First-principles data

crystal  space group  system  theory  remark  result  observed
V2PuPaO8  P1  -  r2SCAN  -  magnetisation 0.58 T; spin polarisation at Fermi level 100 %  -
Au2Na3KP2  Pm  -  r2SCAN  -  electron density of states mass 0.32 m_e; effective density of conduction states at 300 K 4.6e+18 per cm³; distance to the next conduction band 0.73 eV; hole mass 0.99 m_e; hole density of states mass 0.97 m_e; effective density of valence states at 300 K 2.4e+19 per cm³  -
BaPbSe2  Fd-3m  -  r2SCAN  -  net magnetic moment 0.00 μB/atom  -
NiAu2InO6  C2/c  -  r2SCAN+U  -  largest spin moment within a sphere 1.03 μB  -
Zr6O11  Pmm2  -  HSE06  -  computed least direct gap 1.67 eV; computed band gap with spin-orbit coupling 1.15 eV  -
SnMgCs2Cl6  Fm-3m  (331) surface plane  r2SCAN  -  surface energy 0.22 J/m2  -
HfCu4S4  I-42m  conduction-band electrons  HSE06 + SOC  -  highest power factor over relaxation time (300 K) 8.6 ×10¹⁰ W/(m K² s); highest power factor over relaxation time (600 K) 23 ×10¹⁰ W/(m K² s); highest power factor over relaxation time (900 K) 42 ×10¹⁰ W/(m K² s)  -
Sn3Mn  P-1  119Sn Mössbauer spectroscopy  r2SCAN  -  mean isomer shift against CaSnO3 or SnO2 2.50 mm/s  -
MoW2V  P4/mmm  -  r2SCAN  -  colour CIELAB (L*) 79; colour CIELAB (a*) 3; colour CIELAB (b*) 1; colour CIELAB (C*) 3  -
Mg4B6O13  I-43m  -  r2SCAN shifted to the HSE06 gap  -  refractive index at long wavelengths 1.62; electronic permittivity 2.61; refractive index at 589 nm 1.63; Abbe number 85; onset of direct absorption at 1 per μm 7.44 eV; computed onset above band gap 0.70 eV  -
Ru2LiSi  Fm-3m  using the LiCo2Si cell parameters  HISS  -  lowest optical phonon at the zone centre (negative if imaginary) 266.2 cm⁻¹  -
Ba2ZnS3  Pnma  (100) surface, ending in Zn over S, from the bulk band edges  r2SCAN+rVV10  -  surface ionization energy 5.16 eV  -
Hf2TaSe6  -  neutral Se vacancy (next to 3 Hf) in a sheet, 27-atom cell, from the pure elements  vdW-DF-cx  doubtful: it includes the strain energy of another functional's geometry  formation energy 3.22 eV  -
Ta2O5  C2/m  -  HSE06  -  computed least direct gap 4.50 eV; computed band gap with spin-orbit coupling 3.73 eV  Ta2O5 (Amm2): band gap 4.0 eV (powder, diffuse reflectance); Ta2O5 (phase not stated): band gap 4.0 eV
Pt3Ge  Imma  (011) surface plane  r2SCAN  -  work function 5.29 eV  -
PuHCl  R-3m  -  r2SCAN+rVV10  -  volume 19.9 Å³/atom  -
Co(0001) on B-ended Mo2B(001) (CuAl2 structure)  -  -  r2SCAN+rVV10  this method failed its lab check  work of separation 4.53 J/m²; work of adhesion (at most twice the metal's surface energy) 4.53 J/m²; contact angle 39 degrees  -
CoMgB4  Pbam  -  r2SCAN  -  absorption of a small sphere in water (400 to 700 nm) 12 μm²/μm³; absorption of a small sphere in water (700 to 1350 nm) 4.3 μm²/μm³  -
TaMoMn4  F-43m  double counting: fixed, bands: pbesol, kelvin: 600  PBEsol+DMFT at 600 K with a fixed double counting, paramagnetic  -  paramagnet's gap by DMFT 0.0 eV; mass enhancement by DMFT 2.18; electronic heat capacity coefficient γ by DMFT, per formula unit 70.2 mJ/(mol K²); paramagnet's largest lasting local moment along one axis by DMFT 1.14 μB; largest instantaneous local moment along one axis by DMFT 2.36 μB  -
Cu2Ca3O4Br2  I4/mmm  neutral interstitial calcium, supercell of 33 atoms  r2SCAN  -  density of states within about 0.4 eV of the Fermi level 0.118 states/eV per atom  -
GaVZr  I4/mmm  -  PBEsol  without LO-TO splitting  highest zone-center phonon frequency 271 cm-1  -
Sn4Pd  P4/nbm  -  r2SCAN  -  interband ε2 (0.5 eV) 88; interband ε2 (0.75 eV) 74; interband ε2 (1 eV) 77; interband ε2 (1.25 eV) 64; interband ε2 (1.5 eV) 47; interband ε2 (2 eV) 24  -
Ca3Pd2Si2  Pbcm  -  r2SCAN  -  plasma frequency 2.44 eV; rms Fermi velocity 3.90 ×10⁵ m/s; resistivity times mean free path 34.8 ×10⁻¹⁶ Ω m²; lowest plasma frequency 1.03 eV; highest plasma frequency 3.51 eV; resistivity times mean free path along best axis 18.2 ×10⁻¹⁶ Ω m²  -
BaAu2Se2  I41/amd  (001) surface, ending in Se over half a plane of Ba and 2 Au, from the bulk band edges  r2SCAN+rVV10  -  surface electron affinity 3.10 eV  -
NaY(BH4)4  C2221  (100) surface, ending in half a plane of H over 2 H (out of B2H2), 2 B (out of B2H2), 2 H, half a plane of H and 2 H  r2SCAN  -  filled surface states above valence top 0.70 eV; tensile surface stress averaged over directions 0.0 N/m  -
Ta3InO9  P2_1/m  -  r2SCAN+rVV10  -  volume 11.9 Å³/atom  -
Cr5InSe8  Cm  -  r2SCAN  -  energy above hull 15 meV/atom; cohesive energy 3.65 eV/atom; density 5.48 g/cm³  -
Pt12NbMg3  P4/mmm  -  r2SCAN  -  interband ε2 (0.5 eV) 52; interband ε2 (0.75 eV) 49; interband ε2 (1 eV) 45; interband ε2 (1.25 eV) 36; interband ε2 (1.5 eV) 35; interband ε2 (2 eV) 35  -
Nb7InGa24  P4/mmm  -  r2SCAN  -  shear modulus 61 GPa; Young's modulus 156 GPa  -
AlCu  P6/mmm  -  HSE06  -  lowest optical phonon at the zone centre (negative if imaginary) 66.22 cm⁻¹  -
C11H10CdN2O5  P-1  -  r2SCAN+rVV10  -  mean electron effective mass 9.60 m_e  -
C15H11CrNO3  P-1  -  r2SCAN+rVV10  -  field gradient Vzz (N) -9.67 ×10²¹ V/m²; field gradient's asymmetry (N) 0.29; quadrupole coupling size (N) 4.78 MHz; highest NQR line (N) 3.93 MHz; field gradient Vzz (Cr) 3.45 ×10²¹ V/m²; field gradient's asymmetry (Cr) 0.09  -